DFT results

| formula | space group | case | observed | functional | remark | result |
|---|---|---|---|---|---|---|
| β-Si3N4 | P63/m | C on N's site next to C on Si's site | - | HSE06 hybrid DFT | shallow levels aren't counted | upper limit of the stable charge-state range 3 e; min. stable charge state -3 e |
| amorphous Zn63Ga37 oxide | - | - | - | r²SCAN+rVV10 | a learned potential made the glass; this method failed its lab check; its conductivities tend to be low | harmonic Allen-Feldman heat conductivity at 300 K 0.768 W m-1 K-1; thermal diffusivity at 300 K 0.294 mm²/s |
| Ba2CaTeO6 | - | (110) film, about 12 Å thick, with S for the outermost O | - | HISS+SOC | - | E_vac − E_VBM 5.6 eV |
| AlF3 | Pm-3m | F vacancy | - | r²SCAN with HSE06 band edges | The perfect crystal gains by a distortion that a defect or a carrier set off in another calculation, so it is probably unstable at 0 K, and these numbers are for the undistorted form | 0–0 transition energy for hole capture starting from charge state 0 6.98 eV; structural relaxation energy after a defect of charge 0 captures a hole 2.63 eV; average phonon energy for hole capture in charge state 0 63 meV; lower limit of the Huang-Rhys parameter for hole capture at q = 0 41.8; classical activation energy for non-radiative capture of a hole by the defect with charge 0 1.79 eV; photoluminescence peak energy for radiative recombination of a valence-band hole with the defect in charge state 0 4.35 eV |
| Zr4GeSb3 | Pm-3m | - | - | r2SCAN meta-GGA | - | elastic shear modulus 50 GPa; Young's modulus 130 GPa |
| Pd3P2S8 | P-3m1 | - | band gap = 2.12 eV | GW (G0W0@r²SCAN) | - | calculated band gap Eg 2.6 eV |
| Eu2Ge2Se5 | P2_1/c | - | density = 5.96 g/cm³ (monoclinic, powder, calculated from X-ray cell) | r²SCAN+rVV10 | - | convex hull distance ΔE_hull 0.0 meV per atom; atomization energy per atom 4.16 eV atom⁻¹; density 6.09 g/cm^3 |
| BaBeSiO4 | Cm | - | - | r2SCAN meta-GGA | signs depend on the cell's orientation | r13 Pockels coefficient 1.50 pm/V; r23 Pockels coefficient 1.47 pm/V; r53 Pockels coefficient 1.37 pm/V; r21 Pockels coefficient 1.27 pm/V |
| sodium protactinium neptunium oxide Na2PaNpO6 | P2_1/c | - | - | r²SCAN shifted to the HSE06 gap | - | static refractive index n(0) 1.99; high-frequency dielectric constant ε∞ 3.95; index of refraction n for 589 nm light 2.04; zero-frequency electronic birefringence Δn(0) 0.052; double refraction for 589 nm light 0.057; Abbe number (νd) 26 |
| K2S | Fm-3m | - | volume = 33.65 Å³/atom (diffraction) | r²SCAN+rVV10 | - | average volume per atom 33 Å³/atom |
| cesium mercury cadmium fluoride CsHgCdF6 | C2/m | - | - | r²SCAN shifted to the HSE06 gap | - | static refractive index n(0) 1.79; high-frequency dielectric constant ε∞ 3.20; zero-frequency electronic birefringence Δn(0) 0.431; double refraction for 589 nm light 0.464; direct optical absorption onset E_onset at 1 μm⁻¹ 1.92 eV |
| sodium copper zirconium sulfide NaCuZrS3 | Cmcm | F(S), site 8f at 0 0.37 0.56, in the growth that favours it most | - | r²SCAN with HSE06 band edges | further charges may be stable | defect formation energy E^f for a mid-gap Fermi level 0.84 eV |
| Zr-Co-Al compound ZrCo2Al5 | I4/mmm | - | - | r2SCAN meta-GGA | - | plasma frequency 3.30 eV; rms band velocity at the Fermi level 3.89 ×10⁵ m/s; figure of merit ρ0λ 18.9 ×10⁻¹⁶ Ω m²; ωp,min 2.35 eV; Drude plasma energy (maximum over directions) 3.68 eV; figure of merit ρλ along the optimal transport axis 15.3 ×10⁻¹⁶ Ω m² |
| B2 ScPt | Pm-3m | - | formation enthalpy = -209.6 kJ/mol | HSE06 hybrid DFT | - | formation energy per atom -1.3 eV atom⁻¹ |
| RbF | Pm-3m | - | - | r²SCAN shifted to the HSE06 gap | - | direct optical absorption onset E_onset at 10 μm⁻¹ 9.50 eV; direct absorption coefficient at 589 nm 0.00 per μm; ideal solar conversion efficiency of a 0.5 micron thick PV cell without phonon-assisted absorption 0.0 % |
| LaNdZr2O7 | Imma | - | - | r2SCAN meta-GGA | 4f levels left out | convex hull distance ΔE_hull 1 meV per atom; density 6.16 g/cm^3 |
| RbCdBr3 | Pnma | (001) surface, ending in Br over Rb | - | r²SCAN+rVV10 | - | surface energy σ 0.3 J/m^2 |
| Sr3Te2S | P-3m1 | at 300 K | - | r²SCAN+rVV10 | - | grain-interior phonon thermal conductivity parallel to a at 100 nm grain size 2.8 W m-1 K-1; b-axis κph within one 100 nm crystallite 2.8 W m-1 K-1; c-axis lattice thermal conductivity of a single 100 nm grain 3.0 W m-1 K-1 |
| yttrium nickel phosphide YNiP | P6_3/mmc | - | - | r2SCAN meta-GGA | - | ε′(633 nm) 1.2; imaginary part of the dielectric function at 633 nm 9.0 |
| Fr2Se2 | Immm | - | - | HSE06 hybrid DFT | - | calculated band gap Eg 2.0 eV |
| zinc gallium tin nitride ZnGa2SnN4 | I-4 | - | - | PET-OMAD-S+D3(BJ) (machine-learned potential) | - | frequency of the lowest Γ-point optical mode (negative values denote imaginary frequencies) 151.4 cm^-1; directionally averaged lattice thermal conductivity κL at 300 K 56.62 W m-1 K-1; basal-plane (⊥ c) lattice thermal conductivity at T = 300 K 57.85 W m-1 K-1; lattice thermal conductivity in the c direction at 300 K 54.16 W m-1 K-1; lattice thermal conductivity (κxx + κyy + κzz)/3 at 300 K with one isotope per element 63.36 W m-1 K-1 |
| Mg3HgS2Se2 | R3m | on the lattice of Cd3HgS2Se2 | - | DFT (PBEsol) | without LO-TO splitting | highest phonon wavenumber at q = 0 (without LO–TO splitting) 337 cm^-1 |
| vanadium boride VB3 | C2/m | - | - | r2SCAN meta-GGA | - | abs. cross section per particle volume (small sphere in water, 400–700 nm) 11 μm²/μm³; abs. cross section per particle volume (small sphere in water, 700–1350 nm) 4.1 μm²/μm³ |
| strontium iron niobium oxide Sr2FeNbO6 | P2_1/c | - | - | r²SCAN+U shifted to the HSE06 gap | - | static refractive index n(0) 2.16; high-frequency dielectric constant ε∞ 4.66; index of refraction n for 589 nm light 2.24; zero-frequency electronic birefringence Δn(0) 0.010; double refraction for 589 nm light 0.010; Abbe number (νd) 19 |